## BaBiNpO2 (P1, No. 1)
r2SCAN+rVV10 results
energy above hull: 150 meV/atom
cohesive energy: 5.59 eV/atom
states at Fermi level: 0.16 per eV per atom
unenhanced Sommerfeld coefficient: 1.90 mJ/(mol K²)
density: 8.00 g/cm³
formation energy with spin-orbit coupling: -2.521 eV/atom

## Ti2Cu2B3 (Cmcm, No. 63)
r2SCAN, quasi-harmonic to first order, at constant pressure, with the electrons' part, if any results
heat capacity at constant pressure at 300 K by r2SCAN: 128.1 J/(mol K)

## PdPtAl4 (P4/mmm)
DFT (r2SCAN) results
mean linear thermal expansion coefficient at 300 K: 8.617 10⁻⁶/K
mean Grüneisen parameter at 300 K: 1.532
heat capacity at constant pressure at 300 K: 139.50 J/(mol K)
entropy at 298.15 K: 172.98 J/(mol K)

## orthorhombic terbium cobaltite (TbCoO3)
r2SCAN+U results
vibrational entropy (50 K): 5.0 J/(mol K)
vibrational entropy (100 K): 19.5 J/(mol K)
vibrational entropy (200 K): 55.0 J/(mol K)
vibrational entropy (298 K): 88.5 J/(mol K)
vibrational entropy (600 K): 162.5 J/(mol K)
vibrational entropy (1000 K): 223.0 J/(mol K)

## C8H4CuN4NiS4 (P42/mmc, No. 131)
r2SCAN+rVV10 results
energy above hull: 255 meV/atom
cohesive energy: 5.01 eV/atom
states at Fermi level: 0.10 per eV per atom
unenhanced Sommerfeld coefficient: 5.1 mJ/(mol K²)
density: 1.81 g/cm³

## Ca8Rh2Cu (Cm, No. 8)
DFT (r2SCAN) results
energy above hull: 77 meV/atom
cohesive energy: 3.03 eV/atom
states at Fermi level: 0.53 per eV per atom
unenhanced Sommerfeld coefficient: 13.8 mJ/(mol K²)
density: 2.97 g/cm³

## dicopper antimonide (Cu2Sb) (C2/m, No. 12)
r2SCAN+rVV10 results
energy above hull: 89 meV/atom
cohesive energy: 3.60 eV/atom
states at Fermi level: 0.31 per eV per atom
unenhanced Sommerfeld coefficient: 2.22 mJ/(mol K²)
density: 8.22 g/cm³
formation energy with spin-orbit coupling: 0.091 eV/atom
experiment: Cu2Sb (P4/nmm): density = 8.339 g/cm³, formation enthalpy = -12 kJ/mol (thermochemical compilation)

## cesium fluorosilicate (Cs2SiF6) (Fm-3m, No. 225)
DFT (r2SCAN) results
isochoric heat capacity (50 K): 69.3 J/(mol K)
isochoric heat capacity (100 K): 103.5 J/(mol K)
isochoric heat capacity (200 K): 152.1 J/(mol K)
isochoric heat capacity (298 K): 180.0 J/(mol K)
isochoric heat capacity (600 K): 210.6 J/(mol K)
isochoric heat capacity (1000 K): 218.7 J/(mol K)

## CaLaNS (R3m)
DFT (r2SCAN) results
isochoric heat capacity (50 K): 19.6 J/(mol K)
isochoric heat capacity (100 K): 51.2 J/(mol K)
isochoric heat capacity (200 K): 80.4 J/(mol K)
isochoric heat capacity (298 K): 90.0 J/(mol K)
isochoric heat capacity (600 K): 97.2 J/(mol K)
isochoric heat capacity (1000 K): 98.8 J/(mol K)

## NiPt5Cu4Ga2 (C2/m, No. 12)
PBEsol+DMFT results
electronic heat capacity coefficient γ: 11.96 mJ/(mol K²)

## La2Si3O9 (P63/m, No. 176)
DFT (r2SCAN) results
isochoric heat capacity (50 K): 42 J/(mol K)
isochoric heat capacity (100 K): 102 J/(mol K)
isochoric heat capacity (200 K): 185 J/(mol K)
isochoric heat capacity (298 K): 237 J/(mol K)
isochoric heat capacity (600 K): 307 J/(mol K)
isochoric heat capacity (1000 K): 332 J/(mol K)

## Ni5SiBi (P4/mmm, No. 123)
DFT (r2SCAN) results
energy above hull: 178 meV/atom
cohesive energy: 4.39 eV/atom
states at Fermi level: 0.49 per eV per atom
unenhanced Sommerfeld coefficient: 8.12 mJ/(mol K²)
density: 9.74 g/cm³
formation energy with spin-orbit coupling: -0.044 eV/atom

## La2Au4InSi3 (P-4m2, No. 115)
DFT (r2SCAN) results
energy above hull: 24 meV/atom
cohesive energy: 4.47 eV/atom
states at Fermi level: 0.33 per eV per atom
unenhanced Sommerfeld coefficient: 7.9 mJ/(mol K²)
density: 10.13 g/cm³
formation energy with spin-orbit coupling: -0.703 eV/atom

## B8 magnesium telluride (MgTe)
r2SCAN+rVV10 results
isochoric heat capacity (50 K): 18.6 J/(mol K)
isochoric heat capacity (100 K): 35.4 J/(mol K)
isochoric heat capacity (200 K): 45.4 J/(mol K)
isochoric heat capacity (298 K): 47.8 J/(mol K)
isochoric heat capacity (600 K): 49.4 J/(mol K)
isochoric heat capacity (1000 K): 49.6 J/(mol K)

## TiV4CrGa2 (R3m, No. 160), double counting: fixed, bands: pbesol, kelvin: 600
PBEsol+DMFT at 600 K with a fixed double counting results
magnetic ions' share of the states at the poorer edge of the gap by DMFT, taken as 0 if there is no gap or a wide band sets it: 0.00 %
electronic heat capacity coefficient by DMFT: 19.2 mJ/(mol K²)

## Y2In9Sn (P4/mmm, No. 123)
DFT (r2SCAN) results
energy above hull: 59 meV/atom
cohesive energy: 3.05 eV/atom
states at Fermi level: 0.46 per eV per atom
unenhanced Sommerfeld coefficient: 13.0 mJ/(mol K²)
density: 7.28 g/cm³
formation energy with spin-orbit coupling: -0.295 eV/atom